Calculated properties

## BaMnF4 (Cmc21)
r²SCAN+U results
phonon cutoff frequency: 471 cm⁻¹
zone-center wavenumber νLO of the highest longitudinal mode: 470 cm⁻¹
average phonon wavenumber: 209 cm⁻¹
first-moment Debye temperature: 401 K
largest frequency gap in the phonon band structure: 0 cm⁻¹
zero-point vibrational energy: 38.9 meV atom⁻¹

## K(110) on Ta2C(0001) (anti-CdI2 structure)
r²SCAN+rVV10 results
work of separation W_sep: 1.20 J/m^2
work of adhesion Wad (at most 2γ_metal): 0.265 J/m^2
contact angle: 0 degrees
film–substrate separation: 3.21 Å

## K(100) grown on cubic La(100)
r²SCAN+rVV10 results
work of separation W_sep: 0.501 J/m^2
shortest interfacial contact distance: 4.21 Å
contact potential difference: -0.591 eV

## Hf5Ge3N (P63/mcm)
r2SCAN meta-GGA results
magnetic moment per atom: 0.00 μ_B/atom

## Mg2In2O5 (R3m)
SCAN+rVV10 results
calculated band gap: 1.93 eV

## ordered Y2Ga0.5Al0.5 (C2/c, monoclinic)
r2SCAN meta-GGA results
Al 3p electron count per atom (filled states): 2.6
band center ε_3p − EF of occupied Al states: -1.41 eV

## AgO6SbTe (P-31c, trigonal), electron transport
HSE06 + spin-orbit coupling results
maximum PF/τ at 300 K: 2.5 ×10¹⁰ W/(m K² s)
maximum PF/τ at 600 K: 7.0 ×10¹⁰ W/(m K² s)
maximum PF/τ at 900 K: 13 ×10¹⁰ W/(m K² s)

## As2S4Sr (P1, triclinic)
r²SCAN+rVV10 shifted to the HSE06 gap results
calculated offset of the absorption onset above the band gap: 0.10 eV
direct optical absorption onset E_onset at 10 μm⁻¹: 2.75 eV
direct absorption coefficient at 589 nm: 0.00 per μm
ideal PCE at 0.5 μm absorber thickness (direct transitions only): 17.5 %

## C5H9CdClN2S3 (P-1, triclinic)
r²SCAN+rVV10 results
average atomic basin volume of nitrogen from Bader analysis: 19.4 Å³
average atomic basin volume of hydrogen from Bader analysis: 5.9 Å³
average atomic basin volume of cadmium from Bader analysis: 15.8 Å³
average atomic basin volume of carbon from Bader analysis: 11.0 Å³
average atomic basin volume of sulfur from Bader analysis: 26.5 Å³
average atomic basin volume of chlorine from Bader analysis: 29.1 Å³

## AuCuMg3PdY3 (P-6, hexagonal)
r2SCAN meta-GGA results
DOS at the Fermi level: 0.77 per eV per atom

## NTi6 (P-31m, trigonal)
r2SCAN meta-GGA results
shear modulus: 78 GPa
modulus of elasticity in tension: 197 GPa

## Au2Hf3 (I4/mmm, tetragonal)
r2SCAN meta-GGA results
N(E) within ~0.2 eV of EF: 1.007 states/eV per atom

## AlSiTe (R-3m, rhombohedral), absolute temperature 600 K
r²SCAN+rVV10 results
phonon frequency at which cumulative κ_lat reaches 50% of the total: 59 cm⁻¹
phonon frequency at which cumulative κ_lat reaches 90% of the total: 169 cm⁻¹

## BeHgS3Zn (P3m1, trigonal)
DFT-LDA results
ΔEf: -0.70 eV/atom

## Sc2CoSn6 (Cmmm)
r2SCAN meta-GGA results
principal EFG component Vzz at the Sc site: -0.41 ×10²¹ V/m²
Sc quadrupolar asymmetry parameter ηQ: 0.67
absolute value of eQV_zz/h at the scandium nucleus: 2.16 MHz
highest NQR transition frequency for Sc: 0.442 MHz
principal EFG component Vzz at the Co site: 0.62 ×10²¹ V/m²
Co quadrupolar asymmetry parameter ηQ: 0.08

## CdSi0.1Sn0.9P2 (I-42d, tetragonal), random mixed crystal
HSE06 hybrid DFT results
calculated band-gap energy (incl. SOC): 1.32 eV

## RbSrCo2Br8 (P-1)
r²SCAN+U+rVV10 results
electron effective mass for density of states calculations: 8.3 m₀
300 K effective density of conduction-band states NC: 6e+20 cm⁻³
ΔE to next CB (same spin): 2.49 eV
hole effective mass mh*: 4.1 m₀
density-of-states mass md* for holes: 5.4 m₀
effective density of states at the valence band edge at 300 K: 3.1e+20 cm⁻³

## GeLa2MgO6 (R-3, rhombohedral)
HSE06 hybrid DFT results
calculated band gap: 6.12 eV

## NbNiPd (Pmmn)
HSE06 hybrid DFT results
remark: doubtful: it includes the strain energy of another functional's geometry
ΔEf: -0.33 eV/atom

## AsLaOZn (R-3m, rhombohedral)
DFT (PBEsol) results
ΔEf: -1.87 eV/atom

## Sb5Se (Cm)
r2SCAN meta-GGA results
ΔEf: 0.03 eV/atom

## Cs3NpS4 (Cmmm, orthorhombic)
r²SCAN+rVV10 results
E above hull: 78 meV atom⁻¹
cohesive energy (E_coh): 3.94 eV/atom
density: 4.59 g/cm3
formation energy per atom including spin-orbit coupling: -1.501 eV/atom

## CrB-type BNb (Cmcm, orthorhombic)
r2SCAN meta-GGA results
atomic volume: 11.4 Å³ per atom
experimental value: volume 11.39 Å³/atom (diffraction)

## Mg2Pr3Zn9 (Immm, orthorhombic)
Meep, on r²SCAN+rVV10 results
wire-grid extinction ratio (ER) at λ = 365 nm: 25.1 dB
transmission of the wire grid at 365 nm: 66 %